antifluorite K2S: theory against experiment

Density: calculated: HSEsol 1.86 g/cm³; DFT (LDA) 1.962 g/cm³; DFT-PBE 1.759 g/cm³; DFT-HSE06 1.8 g/cm³; DFT-r2SCAN 1.801 g/cm³; r2SCAN+rVV10 1.84 g/cm³; DFT-PBEsol 1.869 g/cm³ | experiment: 1805 kg/m³, or 1.805 g/cm³ (287 K); 1.81 g/cm³ (fluorite, pycnometric)
Formation energy: calculated: r2SCAN+D4 -1.255 eV/atom; DFT-r2SCAN -1.264 eV/atom; r2SCAN-L -1.217 eV/atom; MACE-MPA-0 (machine-learned potential) -1.063 eV/atom; DFT-PBE -1.077 eV/atom; PBE0 -1.166 eV/atom; MACE-MPA-0 (a learned potential that was trained on PBE), at its own relaxed structure and not DFT's -1.058 eV/atom; DFT (LDA) -1.184 eV/atom; vdW-DF-cx -1.13 eV/atom; PET-OMAD-S (machine-learned potential) -1.086 eV/atom; vdW-DF-C09 -1.318 eV/atom; DFT-HSE06 -1.149 eV/atom; DFT-PBEsol -1.086 eV/atom; PET-OMat (a learned potential that was trained on PBE), at its own relaxed structure and not DFT's -1.062 eV/atom | experiment: -376 kJ/mol, or -1.3 eV/atom (formation enthalpy, 298 K); -380.6 kJ/mol, or -1.315 eV/atom (formation enthalpy, powder, 298.15 K, National Bureau of Standards selected value from evaluated thermochemical measurements)
Heat capacity at 300 K: calculated: DFT-PBEsol 74.67 J/(K mol K2S); PET-OMAD-S (machine-learned potential) 75.63 J/(K mol K2S); DFT (LDA) 73.92 J/(K mol K2S) | experiment: 75 J/(mol K) (heat capacity, 298 K); 74.68 J/(mol K) (heat capacity, 298.15 K)
Lattice constant a: calculated: DFT-r2SCAN 7.409 Å; HSEsol 7.33 Å; SCAN 7.369 Å; AM05 7.407 Å; vdW-DF2 7.495 Å; r2SCAN0 7.396 Å; r2SCAN+D4 7.382 Å; DFT-PBE 7.461 Å; revTPSS 7.452 Å; DFT-HSE06 7.415 Å; DFT (LDA) 7.188 Å; DFT-PBEsol 7.333 Å; PBE0 7.406 Å; MS2 7.384 Å | experiment: 7.39 Å (fluorite, X-ray diffraction); 7.391 Å (antifluorite); 7.4 Å (cF12); 7.406 Å (cubic)
Cohesive energy: calculated: AFQMC, on the r2SCAN+rVV10 structure 2.84 eV/atom; r2SCAN+rVV10 2.91 eV/atom; DFT-r2SCAN 2.82 eV/atom; DFT-PBE 2.68 eV/atom; diffusion Monte Carlo on cohesion (with LDA's fixed nodes) 2.83 eV/atom; AFQMC on cohesion (with the RPA's size correction) 2.829 eV/atom; diffusion Monte Carlo, on the r2SCAN+rVV10 structure 2.88 eV/atom | experiment: 199.9 kcal/mol, or 2.89 eV per atom
Volume: calculated: r2SCAN+D4 33.53 Å³/atom; PET-OMat (a learned potential that was trained on PBE), at its own relaxed structure and not DFT's 34.74 Å³/atom; DFT (LDA) 30.95 Å³/atom; DFT-PBE 34.64 Å³/atom; PET-MAD-S 1.6+D3(BJ) (machine-learned potential) 32.74 Å³/atom; RPBE 36.93 Å³/atom; revPBE+D3 33.23 Å³/atom; PBE0 33.85 Å³/atom; DFT-PBEsol 32.65 Å³/atom; rVV10 33.45 Å³/atom; DFT-r2SCAN 33.88 Å³/atom; r2SCAN+rVV10 33.2 Å³/atom; r2SCAN-L 33.22 Å³/atom; DFT-HSE06 33.98 Å³/atom | experiment: 33.65 Å³/atom (diffraction)